First-principles data

Bi3O5 in C2/m by r2SCAN => wavelength of the reflectance dip 670 nm, R_min at the reflectivity dip 15 %
(010)-oriented Cu2CdIn2Se5 surface in Cm, 4.1 Å thick by SevenNet-l3i5 (machine-learned potential) => surface energy γ 0.25 J/m²
Pnma SrIn2O4(001) on I4/mcm BaTe2(112) by r2SCAN+rVV10 => work of separation (WoS) 0.85 J/m², shortest nearest-neighbor distance across the interface 2.57 angstrom, interface dipole potential step ΔV -0.33 eV
CoPdP in P4/nmm by r2SCAN => elastic stiffness C11 281 GPa, elastic stiffness C12 145 GPa, elastic stiffness C13 140 GPa, elastic stiffness C33 382 GPa, elastic stiffness C44 54.8 GPa, elastic stiffness C66 92.5 GPa
Ra2OIF in C2/m by r2SCAN+rVV10 => first-neighbor distance r(Ra–O) 2.61 angstrom, first-neighbor distance r(Ra–F) 2.66 angstrom, first-neighbor distance r(Ra–I) 3.74 angstrom
Cs3Mo6O2(PO4)2(P2O7)4 in P-1 by r2SCAN+U => cell volume per atom 14.9 Å³ per atom [expt.: volume = 14.70 Å³/atom (diffraction)]
TiW3 in Immm by PBEsol with spin–orbit coupling => phonon energy at which the cumulative resistivity at 77 K reaches 50% of its total 18 meV
NbNi3Pt4 in I4/mmm by r2SCAN => N_4d(E_F) of Nb in states/(eV·Nb atom) 0.36, N_3d(E_F) of Ni in states/(eV·Ni atom) 1.04, N_5d(E_F) of Pt in states/(eV·Pt atom) 0.39
BeNa2SiSe4 in I-4 by r2SCAN => ΔE_f -0.97 eV/atom
Tm2O3(110) contacted by TiB2(10-11) by r2SCAN+rVV10 with HSE06 band edges (remark: this method failed a lab check: a barrier's change between two metals on one substrate; 4f levels left out) => barrier height Φ_Bn 1.66 eV, barrier height Φ_Bp 3.98 eV
ε-molybdenum trioxide, Sb at the Mo position (Sb(Mo)) by r2SCAN+rVV10 with HSE06 band edges => FWHM at 300 K of the luminescence from hole capture by a centre of charge -1 0.62 eV
Rb4PbO3 in Pbca by r2SCAN => 2p orbital population per O atom (occupied states) 5.2, VBM-referenced center of mass of the occupied O 2p partial DOS -1.21 eV
Cu4MnTe4 in C2/m by r2SCAN+U => net magnetization 0.47 μB/atom
BaLu2O4 in Pnma by r2SCAN => E_above_hull 0.0 meV atom⁻¹, cohesive energy (E_coh) 6.73 eV/atom, mass per unit volume 8.82 g/cm³
CaPd5Si2 in Immm by r2SCAN => B_0 128 GPa
ordered Hf0.2Ti0.8Fe in P4/mmm by r2SCAN => main component V_zz of the EFG tensor at Hf -3.03 ×10²¹ V/m², Hf quadrupolar asymmetry parameter η_Q 0.00, magnitude of e²qQ/h at the Hf site 247 MHz, highest nuclear quadrupole resonance frequency of hafnium 52.8 MHz
C13H10IN3O7 in P-1 by r2SCAN+rVV10 => 2p orbital population per C atom (occupied states) 2.6, VBM-referenced center of mass of the occupied C 2p partial DOS -5.12 eV, 1s orbital population per H atom (occupied states) 0.6, VBM-referenced center of mass of the occupied H 1s partial DOS -6.60 eV, 2p orbital population per O atom (occupied states) 4.5, VBM-referenced center of mass of the occupied O 2p partial DOS -3.91 eV
YBiO4 in I41/a, electrons by HSE06 with spin–orbit coupling => Seebeck coefficient at 900 K and a carrier concentration of 1e+18 cm⁻³ -527 μV K⁻¹, Seebeck coefficient at 900 K and a carrier concentration of 1e+19 cm⁻³ -331 μV K⁻¹, Seebeck coefficient at 900 K and a carrier concentration of 1e+20 cm⁻³ -152 μV K⁻¹
Fm-3m HgF2(100) on P63/mmc MoSe2(0001), fit 2 by r2SCAN+rVV10 => work of separation (WoS) 0.388 J/m², shortest nearest-neighbor distance across the interface 2.95 angstrom
TlTeS in P1, (001) plane strained biaxially by +2.25% by r2SCAN+SOC => cell volume per atom 32.4 Å³ per atom
ordered GeTe0.5S0.5 in P21/m by r2SCAN+rVV10 => shear modulus 22 GPa, E 53 GPa
ScNpBr6 in C2/m by r2SCAN+rVV10 => first-neighbor distance r(Sc–Br) 2.65 angstrom, first-neighbor distance r(Np–Br) 2.87 angstrom
Rb2PaF7 in C2/c by r2SCAN => mean Rb on-site force constant 39 N/m, mean Pa on-site force constant 501 N/m, mean F on-site force constant 95 N/m
zinc titanium nitride (ZnTiN2) in Pna21 by r2SCAN => electron m* (∥ b) 1.0 m₀, effective mass of electrons along the crystallographic c axis 1.1 m₀, conduction-band effective mass along a 1.3 m₀
Ag2CuFeF7 in C2/c by r2SCAN+U => elastic stiffness C44 16.2 GPa, elastic stiffness C55 23.1 GPa, elastic stiffness C66 26.1 GPa, elastic stiffness C15 -12.4 GPa, elastic stiffness C25 0.3 GPa, elastic stiffness C35 -13.1 GPa
NiPd3Zn4 in I4/mmm by r2SCAN => ρ × λ (worst axis) 17.4 ×10⁻¹⁶ Ω m²
silver indium sulfide (AgInS2) in Pna21 by r2SCAN shifted to the HSE06 gap => calculated E_onset − E_g 0.07 eV, direct absorption onset at α = 10 μm⁻¹ 3.04 eV, α_direct at λ = 589 nm 5.4 per μm, ideal solar cell efficiency for a 0.5 μm thick absorber with direct absorption only 28.2 %
Li2PdTeO6 in Pnn2 by r2SCAN => E_above_hull 5 meV atom⁻¹, cohesive energy (E_coh) 3.99 eV/atom, mass per unit volume 5.53 g/cm³, formation energy per atom including spin-orbit coupling -1.332 eV/atom
P-3m1 HfS2(0001) on P-3m1 Pr2O2Se(0001) by r2SCAN+rVV10 => work of separation (WoS) 0.38 J/m², shortest nearest-neighbor distance across the interface 3.02 angstrom, interface dipole potential step ΔV 0.73 eV
RbLiHgTe2 in I-4m2 by r2SCAN => lowest zone-center optical phonon frequency (negative if imaginary) 43.19 cm^-1
LiCaBiF6 in P-31c by r2SCAN => energy separation ΔE to the next valence band 0.29 eV
KPdPaTe3 in Cmcm by r2SCAN+rVV10 => mean K Bader volume 21.4 Å³, mean Pd Bader volume 22.3 Å³, mean Pa Bader volume 21.6 Å³, mean Te Bader volume 39.5 Å³